Q: What does r²SCAN give for the (102) LaZnPO surface (space group P4/nmm) (terminated by ZnO over P)?
A: The outward relaxation of surface Zn atoms relative to the slab center is -0.31 Å and the outward relaxation of surface O atoms relative to the slab center is -0.02 Å.

Task: estimate the r²SCAN shifted to the HSE06 gap result for SrTiN2 (space group P4/nmm).
Answer: zero-frequency electronic refractive index 2.59, ε∞ 6.70, 589 nm refractive index 2.89, zero-frequency electronic birefringence Δn(0) 0.074, optical birefringence at 589 nm 0.140 and direct optical absorption onset E_onset at 1 μm⁻¹ 1.96 eV

Q: What does r²SCAN give for CrPd2Pt (space group P4/mmm)?
A: The elastic modulus c11 is 247 GPa, the elastic modulus c12 is 156 GPa, the elastic modulus c13 is 160 GPa, the elastic modulus c33 is 248 GPa, the elastic modulus c44 is 92.0 GPa and the elastic modulus c66 is 95.1 GPa.

Task: estimate the r²SCAN+rVV10 shifted to the HSE06 gap result for NaLuTe2 (space group P-3m1).
Answer: zero-frequency electronic refractive index 2.61, ε∞ 6.79, 589 nm refractive index 2.89, zero-frequency electronic birefringence Δn(0) 0.159, optical birefringence at 589 nm 0.286 and direct optical absorption onset E_onset at 1 μm⁻¹ 2.96 eV

Task: estimate the r²SCAN result for AlNbO4 (space group P2/c).
Answer: √⟨u²⟩ per Cartesian component for Al at 298 K 0.061 Å, √⟨u²⟩ per Cartesian component for Nb at 298 K 0.057 Å and √⟨u²⟩ per Cartesian component for O at 298 K 0.068 Å

Measurements on unstrained Y6WO12 (Fm-3m) find a density of 6000 kg/m³. Measurements on unstrained Y6WO12 (R-3) find a = 9.755, c = 9.313 Å (powder X-ray diffraction).
Task: estimate the HSE result for Y6WO12 (space group R-3) (-1.2% uniaxial strain along [0001]).
Answer: lattice parameter a 9.775 Å, unit cell dimension c 9.198 Å, D_calc 5.951 g cm⁻³, mean distance to the closest neighbouring atom 2.087 Å, minimum first-shell coordination distance d_min of W 1.925 Å and distance from tungsten to the furthest atom in its first coordination sphere 1.925 Å

Task: estimate the r²SCAN result for GdB2C (space group P42/mbc).
Answer: D_calc 7.16 g cm⁻³, formation energy ΔEcp relative to the most competing phases 13 meV atom⁻¹, cohesive energy Ec 6.54 eV/atom and density of states at the Fermi energy 0.13 per eV per atom

Task: estimate the GGA-PBEsol result for Sr3In4O9 (space group R32).
Answer: single-crystal elastic constant C44 22.64 GPa, highest Γ-point phonon frequency of the simulation cell 630.1 cm⁻¹, Poisson's ratio (Voigt–Reuss–Hill average) 0.353, longitudinal acoustic velocity (polycrystalline average) 5.356 km s⁻¹, aggregate shear-wave velocity VS 2.551 km s⁻¹ and θD from elastic constants 349.7 K

Task: estimate the r²SCAN result for Rh8Pt2Al (space group C2/m).
Answer: plasma frequency 3.86 eV, rms Fermi velocity ⟨v_F²⟩^(1/2) 2.66 ×10⁵ m/s, ρ0 × λ 9.61 ×10⁻¹⁶ Ω m², minimum plasma frequency 3.37 eV, maximum plasma energy ħω_p 4.38 eV and resistivity–mean free path product along the best axis 7.46 ×10⁻¹⁶ Ω m²

Q: What does an estimate of Ce³⁺'s light (r²SCAN+U ΔSCF and a learned potential's force constants, scaled to measurement) give for YAG (Y3Al5O12)?
A: The estimated Ce³⁺ 5d→4f emission energy is 2.41 eV.

Q: What does GGA-PBEsol give for YRhPtZn (space group F-43m)?
A: The wavenumber of the lowest-lying optical phonon at the Brillouin zone centre (negative if imaginary) is 113.4 cm⁻¹.

Task: estimate the r²SCAN result for Pd4Au2Zn3 (space group C2/m).
Answer: ρλ product along the least favorable axis 11.6 ×10⁻¹⁶ Ω m²

Task: estimate the r²SCAN result for Hf5AlSn2 (space group I4/mcm).
Answer: Hf-5d N(EF) per eV per Hf atom 1.14, Al-3p N(EF) per eV per Al atom 0.15, Sn-5s N(EF) per eV per Sn atom 0.013 and Sn-5p N(EF) per eV per Sn atom 0.14

Q: What does r²SCAN with HSE06 band edges give for K replacing Ba (KBa) in Ba2Y(CO3)2F3 (space group Pbcn) (remark: further charges may be stable)?
A: The charge-state transition level (0/-) referenced to the VBM is 1.62 eV and the charge-state transition level (0/-) under the CBM is 5.75 eV.

Q: What does r²SCAN give for Ca5ZnO6 (space group C2/m)?
A: The maximum phonon frequency is 575 cm⁻¹, the highest LO phonon frequency at Γ is 575 cm⁻¹, the phonon band center is 285 cm⁻¹, the Debye temperature θD from the average phonon frequency is 546 K, the width of the widest forbidden frequency range between phonon bands is 0 cm⁻¹ and the zero-point vibrational energy (ZPVE) is 53.0 meV atom⁻¹.

Q: What does r²SCAN+rVV10 give for Ta2AgTe4 (space group P3m1)?
A: The D_calc is 8.955 g cm⁻³, the mean distance to the closest neighbouring atom is 2.758 Å, the lattice parameter a is 3.731 Å, the unit cell dimension c is 15.08 Å and the Ta-site bond length averaged over the 6 nearest neighbours is 2.794 Å.

Task: estimate the r²SCAN result for chalcostibite CuSbS2 (space group Pnma) (+3.6% uniaxial strain along [100]).
Answer: wavenumber of the lowest-lying optical phonon at the Brillouin zone centre (negative if imaginary) 34.07 cm⁻¹

Q: What does HSE give for interstitial H in sulvanite Cu3VS4 (space group P-43m)?
A: The charge-state transition level (+/0) referenced to the VBM is 0.45 eV and the charge-state transition level (+/0) under the CBM is 1.58 eV.

Task: estimate the TASK result for Ag2ZnSnS4 (space group I-42m).
Answer: excess of the minimum direct energy gap over Eg (DFT, TASK functional) 0.00 eV

Q: What does r²SCAN give for NiGa2S4 (space group C2)?
A: The out-of-plane hole effective mass (⊥ ab) is 0.32 m₀, the hole effective mass along the b axis is 1.2 m₀ and the mh* (∥ a) is 40 m₀.

Q: What does MS-PBEl give for Ni12AlSb3 (space group P4/mmm) (on the lattice of Ni12AlAs3)?
A: The density of states N(E) averaged over approximately EF ± 0.4 eV is 0.617 states/eV per atom.

Task: estimate the HSE result for K3MgMn2Cl9 (space group P-3m1).
Answer: calculated bandgap energy 5.5 eV

Q: What does r²SCAN give for W2IrPt (space group Pmm2)?
A: The volume is 15 Å3/atom.

Q: What does PET-OMat-S (machine-learned potential) give for In4AlN4As (space group R3m) (+1.2% uniaxial strain along [0001])?
A: The volume is 17 Å3/atom.